Simulation summary

Within r2SCAN+D3(BJ), ZnSn2CaO4 in Imm2 is found to have an average volume per atom of 16.4 Å^3/atom. Fe4As3PSe4 in P1 (P1 order with 50% unlike pairs) was studied in HSE06 hybrid DFT, where its average volume per atom equals 15.1 Å^3/atom. MnGeO in P1 was studied in r2SCAN meta-GGA, where its average volume per atom equals 14.8 Å^3/atom. Within DFT (PBEsol), MnV3Zn2O8 in R-3m (-1.5% biaxial strain in the (0001) plane) is found to have an average volume per atom of 10.2 Å^3/atom. UNpN4 in R-3m was studied in r2SCAN meta-GGA, where its average volume per atom equals 12.0 Å^3/atom. Within rev-vdW-DF2, PdGeS2Se in C2/m (-0.75% biaxial strain in the (010) plane) is found to have an average volume per atom of 22.2 Å^3/atom. Within r2SCAN+U, Sr4CoRe2O12 in R-3m is found to have an average volume per atom of 12.5 Å^3/atom. Within r2SCAN meta-GGA, B2PAs in P-4m2 (at 8 GPa) is found to have an average volume per atom of 12.1 Å^3/atom. AgMg2GaS4 in I-42m was studied in DFT-LDA, where its average volume per atom equals 21.2 Å^3/atom. Sc4AsP2S in P2/m was studied in r2SCAN meta-GGA, where its average volume per atom equals 19.0 Å^3/atom. Within r2SCAN meta-GGA, Al2MnSi in P63/mmc is found to have an average volume per atom of 13.7 Å^3/atom. Within PET-OMat-S (machine-learned potential), Al2CuTi3 in P2/m is found to have an average volume per atom of 15.6 Å^3/atom. GaRu2Hf3 in P4/mmm was studied in HISS, where its average volume per atom equals 17.2 Å^3/atom. NH10Fe3S2O14 in C2 was studied in r2SCAN+U+rVV10, where its average volume per atom equals 8.9 Å^3/atom. Within r2SCAN+rVV10, GeTe in Cmc21 is found to have an average volume per atom of 30.9 Å^3/atom. Experimentally, GeTe (Fm-3m) has a volume of 27.27 Å³/atom (diffraction). Nb4SrBaO12 in P2/m was studied in DFT (PBEsol), where its average volume per atom equals 13.5 Å^3/atom. rock salt CrN was studied in HSE06 hybrid DFT, where its average volume per atom equals 9.1 Å^3/atom. In the lab, CrN (Fm-3m) shows a volume of 8.92 Å³/atom (diffraction). Ga2Al2GeO8 in C2/m was studied in r2SCAN meta-GGA, where its average volume per atom equals 10.2 Å^3/atom. Within optPBE-vdW, Cu2VYTe4 in P2/m is found to have an average volume per atom of 27.3 Å^3/atom. Within r2SCAN meta-GGA, Pd12Fe3Mg in P4/mmm is found to have an average volume per atom of 14.6 Å^3/atom. Zn3Co in I4/mmm (no spin) was studied in r2SCAN meta-GGA, where its average volume per atom equals 12.4 Å^3/atom. Ti2ZrTe in Cmcm was studied in r2SCAN meta-GGA, where its average volume per atom equals 19.9 Å^3/atom. Hf2SnSiO8 in P2/m was studied in MACE-MPA-0 (machine-learned potential), where its average volume per atom equals 11.4 Å^3/atom. Ni6PdPt2 in P42/mnm was studied in r2SCAN meta-GGA, where its average volume per atom equals 12.3 Å^3/atom.